According to r2SCANh, tetragonal lutetium lithium fluoride has a computed E_g (direct) of 9.57 eV. Measurements on it find a band gap of 11.0 eV (scheelite). At the hybrid DFT (HSE06) level, Sr3In2O5F2 in I4/mmm shows a computed E_g (direct) of 4.56 eV. At the hybrid DFT (HSE06) level, TlPuSn2Cl8 in P-1 shows a computed E_g (direct) of 3.31 eV. According to GW (G0W0@r2SCAN), CaGa2P2 in P63/mmc has a computed E_g (direct) of 1.68 eV, a QP weight at the VBM of 0.78, a spectral weight of the quasiparticle peak at the CBM of 0.79, a computed SOC-corrected band gap of 1.01 eV and a computed spin-orbit-corrected direct band-gap energy of 1.68 eV. According to hybrid DFT (HSE06), Na2Nb4O11 in R-3c has a computed E_g (direct) of 4.35 eV and a computed SOC-corrected band gap of 4.13 eV. When Na2Nb4O11 (C2/c) is measured, the band gap is 3.6 eV (powder). According to r2SCAN+rVV10, Y2SiBr2 in R-3m has a computed E_g (direct) of 0.62 eV. According to hybrid DFT (HSE06), Y3Al5S12 in Ia-3d has a computed E_g (direct) of 3.09 eV and a computed SOC-corrected band gap of 3.06 eV. According to hybrid DFT (HSE06), wurtzite-stannite CZGeS has a computed E_g (direct) of 1.78 eV and a computed SOC-corrected band gap of 1.77 eV. When it is measured, the smallest direct gap is 2.38 eV (300 K, electrolyte electroreflectance) and the band gap is 2.14 eV (wurtz-stannite, indirect, E parallel to b, extrapolated to 0 K, polarised optical absorption).